PuMg₂K₃Cl₉ (P3̄m1) / r2SCAN+U / E_form: -2.2 eV per atom
GaCo₄Hf₃ (P4/mmm) / DFT-r2SCAN (remark: doubtful) / E_form: -0.4 eV per atom
Sc₃La₂O₇ (C2/m) / DFT-r2SCAN / E_form: -3.7 eV per atom
AgCs₂I (P4/mmm) / DFT-PBEsol / E_form: -0.8 eV per atom
SrMgNi2Si2 (P-3m1) / RPA@r2SCAN / E_form: -0.4 eV per atom
CdSb (Pbca) / LAK / E_form: -0.2 eV per atom; vs measured: formation enthalpy -15.1 kJ/mol (298 K)
Ca4Mn2O7 (Cmce) / r2SCAN+U / E_form: -2.8 eV per atom
Zn₂La₂I (P6̄m2) / DFT-PBEsol / E_form: -0.8 eV per atom
VNi9Ga2 (P4/mmm) / DFT-r2SCAN / E_form: -0.3 eV per atom
BiTeCl (P63mc) / DFT-r2SCAN / E_form: -0.7 eV per atom; vs measured: formation enthalpy -165.2 kJ/mol, or -0.5709 eV/atom (298 K, from decomposition vapour pressure data)
AlAgGeS₄ (C2) / PET-MAD-S 1.6 (machine-learned potential) / E_form: -0.7 eV per atom
ordered Hf₃Ta₀.₅Nb₀.₅Al₂ (C2/m) / DFT-r2SCAN / E_form: -0.3 eV per atom
Sc₄As₂BiSb (R3̄m), 2/2 superlattice / DFT-r2SCAN / E_form: -1.3 eV per atom
Sn₂MoTiS₈ (P2/m) / r2SCAN+D3(BJ) / E_form: -0.8 eV per atom
hexagonal Laves phase Co₃Mn₂Ge (P6₃/mmc) / DFT-r2SCAN / E_form: -0.2 eV per atom
rhombohedral CsGeBr3 (R3m) / r2SCAN+D3 / E_form: -1.2 eV per atom
MoCu₂Te₅ (P6̄m2) / r2SCAN+rVV10 / E_form: 0.0 eV per atom
Y2Co5P2 (P4/mmm) / DFT-HSE06 (remark: doubtful: it includes the strain energy of another functional's geometry) / E_form: -0.5 eV per atom
MgSb₂H₂F₁₄ (Pnma) / DFT-r2SCAN / E_form: -2.5 eV per atom
C₁₄H₁₂Br₂N₂Pb (C2/c) / r2SCAN+rVV10 / E_form: -0.1 eV per atom
Mo₂TaSe₂Te₄ (P3m1) / DFT-HSE06 (remark: doubtful: it includes the strain energy of another functional's geometry) / E_form: -0.5 eV per atom
ZnNaRbBr₄ (P2₁/m) / r2SCAN+rVV10 / E_form: -1.5 eV per atom
In₂TlKCl₄ (P2/m) / DFT-r2SCAN / E_form: -1.3 eV per atom
Nb2O2F3 (C2/c) / DFT-r2SCAN / E_form: -3.0 eV per atom